ZnMnSi4O10 in P4/ncc | r2SCAN+U | electron effective mass in the ab plane 0.57 m0 | electron effective mass along [001] 0.53 m0
InLaGe in Cmcm | r2SCAN | ρλ along the worst axis 41.2 ×10⁻¹⁶ Ω m²
layered antiperovskite Li7O2Br3, holes | r2SCAN + spin-orbit coupling | thermopower at room temperature for a doping level of 1e+18 cm⁻³ 704 μV/K | thermopower at room temperature for a doping level of 1e+19 cm⁻³ 506 μV/K | thermopower at room temperature for a doping level of 1e+20 cm⁻³ 309 μV/K | thermopower at room temperature for a doping level of 1e+21 cm⁻³ 132 μV/K
Al4Fe2Zn3O12 in C2/m | r2SCAN+U | ⟨V_Bader⟩(Zn) 10.4 Å^3 | ⟨V_Bader⟩(Fe) 7.4 Å^3 | ⟨V_Bader⟩(Al) 3.2 Å^3 | ⟨V_Bader⟩(O) 12.4 Å^3
PtCo2GeSi2 in P4/mmm | PBEsol | near-Fermi-level density of states (DOS, window half-width ≈ 0.2 eV) 0.668 states/eV per atom
monoclinic vanadium sesquioxide | r2SCAN+U | theoretical min. direct gap 0.87 eV [measured: band gap 0.75 eV (monoclinic, antiferromagnetic insulator, single crystal, optical conductivity)]
Al2LaBa2As4 in C2/m | r2SCAN+rVV10 | bulk elastic modulus 48 GPa
CuPd2La in R-3m | r2SCAN | hyperbolic bandwidth 0.00 eV | average imaginary part of the interband relative permittivity (800–2500 nm) 28
BiSiSe3 in R-3, Bi vacancy, in the growth that favours it most | r2SCAN+rVV10 with HSE06 band edges (remark: further charges may be stable) | ΔEf(q = -3) with the Fermi energy at the VBM 2.68 eV
ZnY8Te4S3 in R-3m | r2SCAN+rVV10 | absolute value of the nuclear quadrupole coupling constant of sulfur 1.94 MHz | highest S NQR frequency 1.05 MHz
InCd2AgS4 in I-42m, -4.5% equibiaxial strain in (001), other strain components zero | PET-OMat-S (machine-learned potential) | lowest optical phonon frequency at Γ (imaginary shown as negative) 17.80 cm-1
ordered In0.25Ga0.75As in Pmm2 | r2SCAN | lowest optical phonon frequency at Γ (imaginary shown as negative) 58.70 cm-1
BiTiSbO6 in P312 | r2SCAN | principal EFG component Vzz at the O site 6.38 ×10²¹ V/m² | EFG asymmetry parameter η at the O site 0.88 | absolute value of the nuclear quadrupole coupling constant of oxygen 3.95 MHz | highest O NQR frequency 1.07 MHz
CuMg2Sc2 in I4/mmm | r2SCAN | shear modulus of elasticity 34 GPa | elastic modulus 86 GPa
L12 InMg3, (1 1 1) facet, terminated by InMg3 over InMg3 | r2SCAN | surface energy γ 0.55 J/m2
Cu2MgO3 in Pmmn, Cu-site Cr (CrCu), site fraction 1/16 | r2SCAN+rVV10 (remark: doubtful) | near-Fermi-level density of states (DOS, window half-width ≈ 0.4 eV) 0.258 states/eV per atom | net spin magnetic moment per cell 0.074 Bohr magnetons
Ca2NaKCl6 in R3 | r2SCAN+rVV10 | ⟨V_Bader⟩(K) 21.3 Å^3 | ⟨V_Bader⟩(Na) 9.8 Å^3 | ⟨V_Bader⟩(Ca) 13.1 Å^3 | ⟨V_Bader⟩(Cl) 35.8 Å^3
cubic dititanium carbide | N12 | near-Fermi-level density of states (DOS, window half-width ≈ 0.4 eV) 0.555 states/eV per atom
Pt3La3Si7 in Amm2 | r2SCAN | bare intraband plasma frequency ħω_p 3.17 eV | minimum principal-axis bare plasma energy ħω_p,min 1.73 eV | first (lowest) plasmon energy 15.67 eV | solar energy absorption of an opaque layer 43 % | luminous transmittance of a 10 nm thick film 24 % | hyperbolic bandwidth 0.00 eV
ZnIrTa in Cmcm | r2SCAN | elastic constant C44 63.5 GPa | elastic constant C55 113 GPa | elastic constant C66 95.5 GPa
orthorhombic magnesium germanium nitride, H interstitial (H_i), at the allowed chemical potentials that minimize its formation energy | r2SCAN with HSE06 band edges | ΔEf(q = +1) with the Fermi energy at the VBM -0.67 eV | ΔEf(q = -1) with the Fermi energy at the VBM 5.82 eV
Co4Fe9 in I4/m, (2 1 0) facet | r2SCAN | electron work function 4.32 eV
cubic NbRuSb(100) covered by cubic gold(100), lattice match 3 | r2SCAN+rVV10 (remark: this method failed a lab check: work of separation) | work of separation W_sep 2.53 J/m2
monoclinic zirconia, Mg–Nb defect pair (MgZr–NbZr) | HSE06 (remark: the host may rearrange around Mg_Zr–Nb_Zr(+1)) | total magnetization for charge state q = +1 0 Bohr magnetons
ScEr2K3Se6 in C2/m | r2SCAN+rVV10 | hole effective mass along a 0.47 m0 | b-axis hole effective mass 0.47 m0 | hole effective mass perpendicular to the ab plane 3.2 m0
SnCoFeTi in F-43m | r2SCAN + spin-orbit coupling | orbital moment per Co atom (M ∥ c) 0.046 Bohr magnetons | μ_orb of Co (spins ∥ a) 0.050 Bohr magnetons
Ti2VO5 in C2/c, neutral O vacancy (next to 3 Ti and 1 V), 32-atom cell, from the pure elements | HSE06 (remark: doubtful: it includes the strain energy of another functional's geometry) | ΔEf 5.53 eV
microcline (AlKSi3O8), electrons | HSE06 + spin-orbit coupling | (PF/τ)_max (300 K) 3.0 ×10¹⁰ W/(m K² s) | (PF/τ)_max (600 K) 8.3 ×10¹⁰ W/(m K² s) | (PF/τ)_max (900 K) 15 ×10¹⁰ W/(m K² s)
TiHf2N in Immm | r2SCAN | bulk elastic modulus 166 GPa
CaLa3Bi2 in P-4m2 | r2SCAN+rVV10 | Bi 6p PDOS per atom integrated over occupied states 3.8 | normalized first moment of the occupied Bi 6p projected density of states about EF -2.56 eV
WRb2OCl5 in I4mm | MS-PBEl (remark: doubtful: it includes the strain energy of another functional's geometry) | enthalpy of formation -1.52 eV atom⁻¹
Al2Ca3Sb4 in C2/c | r2SCAN+rVV10 | Al 3p PDOS per atom integrated over occupied states 2.0 | Sb 5s PDOS per atom integrated over occupied states 1.6 | Sb 5s-band center vs. VBM (occupied states) -9.45 eV | Sb 5p PDOS per atom integrated over occupied states 4.3 | Sb 5p-band center vs. VBM (occupied states) -2.50 eV